Computed values

formula; symmetry; system; theory; calculated energy band gap [eV]; observed
wurtzite-derived Zn2PN3; -; structure from r2SCAN relaxation; r2SCANh; 3.94; band gap = 4.2 eV (powder, N K-edge X-ray emission and absorption spectroscopy)
MgAl2Se4; No. 82; -; hybrid DFT (HSE06); 3.78; -
Pd4P; I41/a; (110) surface, 7.2 Å film; hybrid DFT (HSE06); 0.00; -
MnNi10; No. 12; -; PBEsol+DMFT; 0.00; -
Al2Si2O7; C2/m; -; HISS+SOC; 8.47; -
GeTeSe; P1; -; hybrid DFT (HSE06); 0.84; -
CsKSiSe2S; C2/m; -; hybrid DFT (HSE06); 3.44; -
sulfuryl azide fluoride (N3SO2F); No. 9; -; hybrid DFT (HSE06); 6.07; -